Simulation summary

crystal	symmetry	case	functional	result	observed
Ta3HfCu3O11	Cc, no. 9	-	r2SCAN+U	E_f -2.62 eV per atom	-
Li4P4O8N4H4·4H2O	P-1, no. 2	-	r²SCAN	effective mass of holes at 5° to the a-axis 21 mₑ	-
FrGd2CuS4	Cmcm	-	r2SCAN+rVV10	V/N 24.9 Å³ per atom	-
La3Fe	P-1	-	r²SCAN	CIE 1976 lightness 80; a* (CIELAB colour) -1; yellowness (b*) 0.00; chroma C* 1	-
RhY3O6	R-3, no. 148	-	HSE	calculated VBM–CBM gap 3.87 eV	-
Ni2PdRuSi2	P4mm, no. 99	-	MACE-MPA-0 (machine-learned potential)	V/N 12.4 Å³ per atom	-
NbIrSn	F-43m	+1.6% biaxial strain in the (001) plane, other dimensions held	MACE-MPA-0 (machine-learned potential)	strain energy per atom 11.13 meV/atom; mean in-plane stress (negative in compression) 5.258 GPa	-
IrRhNiSc	Pmmm, no. 47	-	r²SCAN	first-neighbor distance r(Ni–Ir) 2.68 Å; first-neighbor distance r(Sc–Rh) 2.68 Å	-
1T-PtSe2	-	600 K	r2SCAN+rVV10	size of cubic forces relative to harmonic forces in per cent for classical thermal motion 20; percentage contribution of four-phonon processes to the scattering of heat-carrying phonons 8; percent of lattice heat conduction due to interband phonon tunneling 0.00	-
LaAuPb	P63/mmc	-	r²SCAN	first-neighbor distance r(Au–Pb) 2.79 Å; first-neighbor distance r(La–Au) 3.47 Å	-
Pt2PdBa	R-3m, no. 166	-	GGA-PBEsol	magnetic moment per atom 0.00 μ_B/atom	-
OsK2Br6	I4/mmm, no. 139	-	r2SCAN+rVV10 shifted to the HSE06 gap	calculated E_onset − Eg 1.15 eV; direct optical absorption onset E_onset at 10 μm⁻¹ 2.56 eV; α at 589 nm (direct transitions only) 0.46 per μm; maximum theoretical PV efficiency for a 0.5-micrometer-thick absorber (direct absorption only) 8.6 %	-
BaHo2ZnO5	Pnma	-	r2SCAN+rVV10	V/N 13.4 Å³ per atom	volume = 13.87 Å³/atom (diffraction)
Ba4ZrN4	P-1	electrons	HSE06+SOC	thermopower at 300 K for a doping level of 1e+18 cm⁻³ -517 μV/K; thermopower at 300 K for a doping level of 1e+19 cm⁻³ -320 μV/K; thermopower at 300 K for a doping level of 1e+20 cm⁻³ -139 μV/K; thermopower at 300 K for a doping level of 1e+21 cm⁻³ -23 μV/K	-
Zr2Mg	R-3m, no. 166	-	r²SCAN	V/N 23.5 Å³ per atom	-
Al3Zn3CuPd2	P-62m, no. 189	-	r²SCAN	electric field gradient Vzz at Al -0.97 ×10²¹ V/m²; quadrupole asymmetry parameter for aluminum 0.50; unsigned quadrupole coupling constant (QCC) of Al 3.42 MHz; highest Al NQR frequency 0.983 MHz	-
ReCr2O6	P4_2/mnm, no. 136	-	r2SCAN+U	compression modulus 237 GPa	-
Zn3Mg9Y	C2/m, no. 12	-	r²SCAN	E_f -0.11 eV per atom	-
Sn2PdHf6	P-62m, no. 189	-	r²SCAN	ρ × λ (worst axis) 53.4 ×10⁻¹⁶ Ω m²	-
Mn3Ag2S6	C2/m, no. 12	-	r²SCAN	plasma frequency 1.73 eV; rms band velocity at the Fermi level 3.81 ×10⁵ m/s; resistivity–mean free path product (ρλ) 69.9 ×10⁻¹⁶ Ω m²; lowest plasma frequency ωp 1.37 eV; max. plasma freq. 2.15 eV; ρ × λ (best axis) 49.7 ×10⁻¹⁶ Ω m²	-
Np3LiNa2Se6	C2/m, no. 12	-	r2SCAN+rVV10	occupation n_6d per Np atom 1.9; occupation n_5f per Np atom 4.2; barycentre of the filled part of the Np 5f band referenced to the valence band edge Ev -0.68 eV; occupation n_4p per Se atom 4.7; barycentre of the filled part of the Se 4p band referenced to the valence band edge Ev -2.98 eV	-
SrMg2As2(0001) covered by LaPd3(111)	-	-	r2SCAN+rVV10	minimum interfacial distance 2.57 Å; interface dipole potential 0.50 eV	-
C8H12Br2O4	P2_1/c, no. 14	O monovacancy, reduced coordinates (0.12, 0.07, 0.11), position 4e	DD-RSH-CAM	(+/0) charge transition level above the VBM 0.83 eV; (+/0) charge transition level below the CBM 7.41 eV; (0/−) charge transition level above the VBM 6.41 eV; (0/−) charge transition level below the CBM 1.83 eV; (−/2−) charge transition level above the VBM 7.53 eV; (−/2−) charge transition level below the CBM 0.71 eV	-
Ti7MgLu15SbO40	P1, no. 1	-	r2SCANh	calculated VBM–CBM gap 4.51 eV	-
(0001)-oriented Sn3Ca9N2 surface	P-3m1, no. 164	Sn-terminated, with 3 Ca beneath	r²SCAN	isotropic surface stress f (tensile positive) 0.4 N/m	-
RbPd(SO4)2	C2/m	-	HSE	calculated smallest direct band-gap energy Eg,dir 2.20 eV	-
Mg2Ta2Sc	I4/mmm	-	r²SCAN	E_f 0.20 eV per atom	-
VTl3Cl6	P2_1/c, no. 14	-	r2SCAN+U+rVV10	hole mass 4° off the c-axis 1.5 mₑ; m*h,b 2.2 mₑ; valence-band hole effective mass at an angle of 4° to the reciprocal axis a* 10 mₑ	-
Ag0.5K0.5NbO3–BaGe0.75Zr0.25O3 heterointerface grown on BaGe0.75Zr0.25O3(001)	-	-	a dielectric-dependent hybrid+SOC	valence band step from the second layer to the first layer 0.053 eV; calculated Eg(first layer) 2.712 eV; calculated Eg(second layer) 3.768 eV	-
Rb3BAs2	C2/c, no. 15	-	r2SCAN+rVV10	stiffness coefficient c46 1.9 GPa	-
Sn3SrSe4	Pm, no. 6	-	r2SCAN and r2SCAN+rVV10	wavenumber of the highest-lying longitudinal polar phonon 205 cm^-1	-
Cu2Sr2TeSF2	P4mm, no. 99	-	r²SCAN	high-frequency dielectric constant ε∞ 5.49; lattice contribution to the static dielectric constant 7.14; index of refraction 2.34; birefringence 0.402; sub-bandgap reflectance 0.161; αel 21.5 Å³ per formula unit	-